Simulation summary

Formula  Space group  Case  experimental value  Functional  Remark  Result
As<sub>2</sub>CaCd<sub>2</sub>  No. 164  temperature: 300  -  Boltzmann equation in r2SCAN+rVV10  -  r²SCAN+rVV10 κ<sub>l</sub>,avg at T = 300 K 2.76 W/m·K
Cu<sub>2</sub>O<sub>5</sub>Ti<sub>2</sub>  No. 12  -  -  HSE06 hybrid DFT  -  theoretical minimum direct energy gap 2.46 eV; crystallographic density D<sub>x</sub> 4.70 g/cc; E<sub>hull</sub> (compound itself excluded from the hull) 28 meV/atom
LaO<sub>6</sub>OsRa<sub>2</sub>  No. 225  -  -  HSE06 hybrid DFT  -  theoretical minimum direct energy gap 2.18 eV; crystallographic density D<sub>x</sub> 9.02 g/cc; E<sub>hull</sub> (compound itself excluded from the hull) -113 meV/atom
rock-salt ScSb  Fm-3m  -  volume 25.05 Å³/atom (diffraction)  PET-OMAD-S (machine-learned potential)  -  mean atomic volume 24 Å3/atom
Ti4Nb9  I4/m  -  -  r2SCAN meta-GGA  -  crystallographic density D<sub>x</sub> 7.42 g/cc; cohesive energy of the solid 5.84 eV/atom; DOS at E<sub>F</sub> 1.637 per eV per atom
AsSiTa  No. 129  -  -  GGA-PBEsol  -  elastic stiffness c33 356.1 GPa; elastic stiffness c44 99.23 GPa; ν<sub>H</sub> 0.238; speed of sound (longitudinal, polycrystalline) 5.703 km/s; polycrystalline transverse sound velocity 3.345 km/s; θ<sub>D</sub> from the mean sound velocity 439.7 K
rhombohedral potassium niobate  No. 160  -  -  r2SCAN meta-GGA  -  lowest zone-centre optic mode frequency (negative when imaginary) 187.0 cm-1
Ag<sub>3</sub>As<sub>2</sub>K<sub>3</sub>  No. 166  -  volume 27.64 Å³/atom (diffraction)  HSEsol  -  mean atomic volume 27 Å3/atom
Ga<sub>2</sub>Ge<sub>4</sub>Mn<sub>6</sub>Ti  No. 191  -  -  GGA-PBE  -  maximum local magnetic moment 2.05 μ_B; saturation magnetisation μ_0M_s 0.71 T; absolute DOS spin polarization at E<sub>F</sub> 31 %
Te  Im-3m  -  Te (P3121): cohesive energy 46 kcal/mol (0 K); Te (rhombic (as listed), metallic): density 6.25 g/cm³  GGA-PBE  -  crystallographic density D<sub>x</sub> 7.42 g/cc; E<sub>hull</sub> (compound itself excluded from the hull) 312 meV/atom; cohesive energy of the solid 2.10 eV/atom; DOS at E<sub>F</sub> 0.81 per eV per atom
CsMn2F6  Fd-3m  -  -  r2SCAN+U  -  crystallographic density D<sub>x</sub> 3.99 g/cc; DOS at E<sub>F</sub> 0.18 per eV per atom
ZnZrN2  P63/mmc  -  -  GGA-PBEsol  -  constant-volume pressure rise per kelvin at 300 K from DFT-PBEsol 1.94 MPa/K; absolute value of the average CLTE at 300 K, calculated with PBEsol 4.0 10⁻⁶/K
PtSiTh  No. 109  -  -  GGA-PBEsol  -  lowest principal resistivity ρ<sub>min</sub> at 300 K (phonon scattering only) 81.11 μΩ cm; resistivity anisotropy ρ<sub>max</sub>/ρ<sub>min</sub> 2.53; phonon-limited electrical resistivity at 77 K from the Ziman formula 20.50 μΩ cm; temperature coefficient of the phonon-limited resistivity at 300 K 0.35 % per K; τ<sub>Drude</sub>(300 K) 4.9 fs; plasma frequency (PBEsol) 3.13 eV
CaPtF<sub>6</sub> (calcium hexafluoroplatinate)  No. 148  ion: Ca, by: vacancy, directions: 1  -  r2SCAN+rVV10 (on a learned potential's structures, which DFT didn't relax again where its forces were small, with any size correction from that potential's own relaxations)  -  activation energy for calcium vacancy hopping 1.10 eV
AlF<sub>6</sub>Y  No. 225  -  -  r2SCAN0  -  theoretical minimum direct energy gap 10.82 eV; crystallographic density D<sub>x</sub> 3.09 g/cc
CdInGaTe4  I-4  -  -  DD-RSH-CAM with spin-orbit coupling  -  theoretical E<sub>gap</sub> 1.3 eV
ordered Mg<sub>0.5</sub>Zn<sub>0.5</sub>Te  No. 115  -  -  PBE+D3  -  mean atomic volume 31 Å3/atom
F<sub>11</sub>K<sub>4</sub>Mn<sub>3</sub>  No. 99  -  -  r2SCAN+U  -  formation enthalpy -3.0 eV/atom
AsFeNiO<sub>5</sub>  No. 62  -  -  a study of an altermagnet's splitting in HSE06 (with r2SCAN+U's k-mesh correction)  from a coarse k-mesh  average altermagnetic spin splitting (HSE06) 0.020 eV
Be<sub>2</sub>CrF<sub>6</sub>  No. 2  -  -  r2SCAN+U  -  mean atomic volume 13 Å3/atom
L10 AuCu  -  +1% equibiaxial strain in (001)  -  GGA-PBEsol  -  mean density of states in a window of roughly ±0.2 eV centred on E<sub>F</sub> 0.311 states/eV per atom; average v<sub>F</sub> 11.05 10⁵ m/s; intraband plasma frequency ω<sub>p</sub> (isotropic average) 8.552 eV; basal-plane Drude plasma energy ħω_p 8.629 eV; intraband plasma frequency ω<sub>p</sub> (E ∥ c) 8.395 eV; direction-averaged resistivity scaling figure of merit (ρ<sub>0λ</sub>) 7.829 10⁻¹⁶ Ω m²
Mn2Ni3Sb2  Pn-3m  -  -  r2SCAN meta-GGA  -  mean atomic volume 15 Å3/atom
B2 AlIr  No. 221  -  -  WC  doubtful: the average over energy may be far from the value at the Fermi level itself, and can even change the other way  mean density of states in a window of roughly ±0.2 eV centred on E<sub>F</sub> 0.320 states/eV per atom
Ta3Os  Fm-3m  -  -  r2SCAN meta-GGA  -  crystallographic density D<sub>x</sub> 18.25 g/cc; E<sub>hull</sub> (compound itself excluded from the hull) 68 meV/atom; cohesive energy of the solid 8.30 eV/atom; DOS at E<sub>F</sub> 0.42 per eV per atom